Within HSE06+D3(BJ), C8H9N3O2Se2 [P-1, no. 2] is found to have a lowest q = 0 optical phonon frequency ν_opt (minus sign if imaginary) of 31.05 cm⁻¹.
Within PBEsol+DMFT at 600 K with a fixed double counting, VMn3Al2C2 [P63/mmc] (double counting: fixed, bands: pbesol, kelvin: 600) is found to have a magnetic-ion PDOS normalized to the total DOS at the poorer DMFT gap edge (0 when the gap is absent or determined by a wide band) of 0.00 %.
IrCa3O6 [P21/c, no. 14] was studied in DFT-r2SCAN, where its net spin moment equals 0.0 μB per atom.
AlInScY [P4mm, no. 99] was studied in SevenNet-0 (machine-learned potential), where its elastic stiffness c44 equals 20.97 GPa and its Poisson's ratio (Voigt–Reuss–Hill average) equals 0.430.
Al2Cu2WCr [P4mm, no. 99] was studied in DFT-HSE06, where its calculated Eg equals 0.0 eV.
Within DFT-r2SCAN, Zr3Ti2Cu3 [Immm] is found to have a Curie–Weiss temperature of 145 K.
Pd7MnSb2Te2 [I4/mmm, no. 139] was studied in DFT-r2SCAN, where its net spin moment equals 0.4 μB per atom.
V(BF4)2 [C2/c] was studied in r2SCAN+U, where its magnetisation μ0M equals 0.23 T.
Within r2SCAN+U, Fr2PuO3 [Cmc21] is found to have a maximum spin moment within an atomic sphere of 3.26 μ_B and a ΔE (lowest non-altermagnetic order minus lowest altermagnetic order) of -0.4 meV per magnetic atom.
Conduction-band electrons in bismuth orthoniobate [Cmc21, no. 36] was studied in HSE06 + spin-orbit coupling, where its max. power factor/τ (T = 300 K) equals 4.4 ×10¹⁰ W/(m K² s), its max. power factor/τ (T = 600 K) equals 11 ×10¹⁰ W/(m K² s) and its max. power factor/τ (T = 900 K) equals 19 ×10¹⁰ W/(m K² s).
Within DFT-PBEsol, PbMo3Nb3Ge [R3, no. 146] is found to have a DOS near EF (about ±0.4 eV) of 0.472 states/eV per atom.
Within r2SCAN+rVV10, MgCdZn2Te4 [I-42m] is found to have a heat capacity per unit mass at constant volume and 298 K of 0.246 J g⁻¹ K⁻¹.
Within DFT-PBEsol, Zn2Mg3 [Immm, no. 71] is found to have a lowest q = 0 optical phonon frequency ν_opt (minus sign if imaginary) of 79.30 cm⁻¹.
Within optB88-vdW, AlNb2C [R-3m, no. 166] is found to have a DOS near EF (about ±0.2 eV) of 0.569 states/eV per atom and an average electron speed at the Fermi level of 4.011 10⁵ m/s.
Au2BaAs4 [Fddd, no. 70] was studied in r2SCAN+rVV10 shifted to the HSE06 gap, where its calculated absorption onset relative to the band gap equals 0.60 eV, its direct absorption edge (α = 10 μm⁻¹) equals 1.79 eV, its direct absorption coefficient at 589 nm equals 18 per μm and its ideal solar cell efficiency for a 0.5 μm thick absorber with direct absorption only equals 14.1 %.
Within DFT-r2SCAN, 2H-molybdenum(IV) telluride [P63/mmc, no. 194] is found to have a hole polaron coupling constant α of 0.10 and an electron Fröhlich coupling constant of 0.064.
TaBrCl [P3m1] was studied in HSE06+D3(BJ), where its DOS near EF (about ±0.2 eV) equals 0.316 states/eV per atom, its average electron speed at the Fermi level equals 6.656 10⁵ m/s, its elastic stiffness c11 equals 109.2 GPa, its elastic stiffness c12 equals 152.1 GPa, its elastic stiffness c13 equals 18.20 GPa and its elastic stiffness c33 equals 67.93 GPa.
PuCaO2I [P21/m, no. 11] was studied in DFT-r2SCAN, where its E above hull equals 6 meV/atom, its cohesive energy equals 5.37 eV per atom, its ρ equals 6.37 g cm⁻³ and its formation enthalpy with spin-orbit coupling equals -2.892 eV per atom.
Within DFT-r2SCAN, La4YMg [P4/mmm] is found to have a Drude plasma frequency of 3.19 eV, a vF,rms of 4.01 ×10⁵ m/s, a ρλ of 20.2 ×10⁻¹⁶ Ω m², an ωp,min of 2.46 eV, a Drude plasma energy (maximum over directions) of 3.50 eV and a product of bulk resistivity and mean free path (ρ0λ) along the optimal axis of 16.9 ×10⁻¹⁶ Ω m².
Within DFT-r2SCAN, Sc3Mg3PdPt2 [P-62m] is found to have a calculated energy gap including spin-orbit interaction of 0.00 eV.
Within DFT-r2SCAN, wurtzite InN [P63mc] is found to have an isotropic shear modulus of 56.9 GPa, a Poisson's ratio (polycrystalline average) of 0.319, an elastic stiffness c11 of 222 GPa, an elastic stiffness c12 of 108 GPa, an elastic stiffness c13 of 90.2 GPa and an elastic stiffness c44 of 50.9 GPa. Experiment gives it a C12 of 104 GPa (wurtzite, 300 K). Experiment gives InN (P63mc) a C11 of 225 GPa (film, grazing-incidence inelastic x-ray scattering), a C13 of 108 GPa (film, grazing-incidence inelastic x-ray scattering) and a C44 of 55 GPa (film, grazing-incidence inelastic x-ray scattering).
Al3Zr2 [Fdd2, no. 43] was studied in DFT-r2SCAN, where its average volume per atom equals 19 Å³/atom.
Within DFT-r2SCAN, Ga4RuY [Pmma, no. 51] is found to have a reflectivity at 450 nm of 50 %, a reflectivity at 550 nm of 51 %, a reflectivity at 633 nm of 52 % and a reflectivity at 650 nm of 52 %.
Rh7Sn [Fm-3m] was studied in PBEsol+DMFT, where its maximum long-time d-shell magnetic moment in the paramagnetic phase equals 0.153 μ_B, its max. d-shell μ_inst equals 1.348 μ_B and its quasiparticle mass enhancement factor m*/mb equals 1.217.